Simulation summary

Crystal, Symmetry, System, Theory, Result, experiment
hexagonal Nb2SrBa3O9, No. 194, +2% (0001) biaxial strain, DFT-r2SCAN, lattice parameter a 6.142 Å; c-axis lattice parameter 15.62 Å; crystallographic density Dx 5.399 g/cm^3; avg. NN distance rNN 2.168 Å; distance from niobium to the closest atom in its first coordination shell 1.881 Å; distance from niobium to the furthest atom in its first coordination sphere 1.881 Å, "unstrained Nb2SrBa3O9 (P63/mmc): a = 6.064, c = 15.38 Å (diffraction)"
rhombohedral BiIn2NaI6, No. 146, -, DFT-HSE06, lattice parameter a 8.507 Å; c-axis lattice parameter 21.52 Å, -
tetragonal FeYSi, No. 129, -, DFT-r2SCAN, lattice parameter a 4.039 Å; c-axis lattice parameter 6.460 Å, c = 6.8 Å (powder)
trigonal TiZr2S2Se4, No. 156, +2% (0001) biaxial strain, r2SCAN+D3(BJ), lattice parameter a 3.746 Å; c-axis lattice parameter 17.86 Å; crystallographic density Dx 4.671 g/cm^3; avg. NN distance rNN 2.618 Å; distance from sulfur to the closest atom in its first coordination shell 2.579 Å; distance from sulfur to the furthest atom in its first coordination sphere 2.580 Å, -
PtAuSn4, P4/mmm, -, DFT-r2SCAN, lattice parameter a 4.659 Å; c-axis lattice parameter 6.635 Å; crystallographic density Dx 9.995 g/cm^3; avg. NN distance rNN 2.840 Å, -
tetragonal ordered Ge0.875Si0.125, No. 115, -, DFT-r2SCAN, lattice parameter a 3.994 Å; c-axis lattice parameter 11.25 Å; crystallographic density Dx 4.963 g/cm^3; avg. NN distance rNN 2.437 Å, -
hexagonal Rb2K4SbBi, No. 187, -, DFT-r2SCAN, lattice parameter a 6.322 Å; c-axis lattice parameter 10.79 Å, -
wurtzite gallium monophosphide, No. 186, -, DFT-HSE06, lattice parameter a 3.849 Å; c-axis lattice parameter 6.340 Å; crystallographic density Dx 4.112 g/cm^3; avg. NN distance rNN 2.361 Å; distance from phosphorus to the closest atom in its first coordination shell 2.361 Å; distance from phosphorus to the furthest atom in its first coordination sphere 2.372 Å, "GaP (P63mc): a = 3.839, c = 6.34 Å (nanostructure, powder X-ray diffraction); GaP (zincblende, F-43m): density 4.13 g/cm³ (300 K)"
MgPb2I6, C2/m, +1.5% uniaxial strain along [010], r2SCAN+D3(BJ), lattice parameter a 16.11 Å; cell length b 4.469 Å; c-axis lattice parameter 10.53 Å; crystallographic density Dx 5.415 g/cm^3; avg. NN distance rNN 3.066 Å; distance from magnesium to the closest atom in its first coordination shell 2.917 Å, -
tetragonal AgCo3Ti8, No. 123, "Cu-for-Ag substitution, substituted fraction x = 1/4", DFT-PBEsol, lattice parameter a 2.943 Å; c-axis lattice parameter 19.92 Å; mean dopant–neighbour distance over the 12 closest atoms 2.849 Å; per-atom volume change ΔV/V0 -0.704 %, -
MgIr2Ga2, P4/mbm, at 6 GPa, DFT-r2SCAN, lattice parameter a 7.154 Å; c-axis lattice parameter 2.858 Å; crystallographic density Dx 12.45 g/cm^3; avg. NN distance rNN 2.555 Å; distance from magnesium to the closest atom in its first coordination shell 2.785 Å; distance from magnesium to the furthest atom in its first coordination sphere 3.036 Å, -
orthorhombic Zn3CdS3Se, No. 28, "In-for-Cd substitution, substituted fraction x = 1/4", DFT-r2SCAN, lattice parameter a 7.957 Å; cell length b 7.902 Å; c-axis lattice parameter 5.599 Å; mean dopant–neighbour distance over the 4 closest atoms 2.587 Å; per-atom volume change ΔV/V0 1.425 %, -
orthorhombic Sn2MnSbO8, No. 65, "Ga-for-Sn substitution, substituted fraction x = 1/4", DFT-r2SCAN, lattice parameter a 6.480 Å; cell length b 6.632 Å; c-axis lattice parameter 6.214 Å; mean dopant–neighbour distance over the 6 closest atoms 2.004 Å; per-atom volume change ΔV/V0 -3.039 %, -
orthorhombic AlCd3Pt4, No. 69, -, DFT-r2SCAN, lattice parameter a 5.903 Å; cell length b 5.906 Å; c-axis lattice parameter 15.02 Å; crystallographic density Dx 14.52 g/cm^3; avg. NN distance rNN 2.764 Å; average distance from Cd to its 12 nearest neighbors 2.875 Å, -
rhombohedral PdNiSrSi, No. 160, -, DFT-r2SCAN, lattice parameter a 4.141 Å; c-axis lattice parameter 16.03 Å; crystallographic density Dx 5.877 g/cm^3; avg. NN distance rNN 2.591 Å; shortest interatomic distance involving Pd 2.454 Å, -
C5H10N10O2, P-1, at 0.5 GPa, HSE06+D3, lattice parameter a 7.141 Å; cell length b 7.809 Å; c-axis lattice parameter 10.13 Å; crystallographic density Dx 1.493 g/cm^3; avg. NN distance rNN 1.129 Å; distance from hydrogen to the closest atom in its first coordination shell 1.030 Å, "C5H10N10O2 (P-1): a = 7.296, b = 7.97, c = 10.126 Å (single crystal, 100 K, single-crystal X-ray diffraction, on the paper's own axes)"